Calculated properties

formula  expt.  functional  elastic stiffness c12 [GPa]  elastic stiffness c44 [GPa]  largest on-site spin moment [μ_B]  ν_H  longitudinal wave velocity of the polycrystalline aggregate [km s⁻¹]  transverse sound velocity v_t of the polycrystalline aggregate [km s⁻¹]
CsCl-type uranium monobismuthide  UBi (Fm-3m): ordered moment 3 μB (for U)  r2SCAN meta-GGA  57.96  25.83  2.823  0.357  2.752  1.296